Benchmark for V3Te4 (C2/m)

Volume: calculated: GGA-PBE 23.34 Å³/atom; r²SCAN 24.52 Å³/atom; r2SCAN+rVV10 23.86 Å³/atom; DFT-LDA 21.09 Å³/atom; GGA-PBEsol 21.04 Å³/atom | expt.: 22.29 Å³/atom (diffraction)
Heat capacity at 300 K: calculated: r2SCAN, quasi-harmonic to first order, at constant pressure, with the electrons' part, if any 175 J/(K mol V3Te4) | expt.: 181 J/(mol K) (heat capacity, 298.15 K, calorimetry)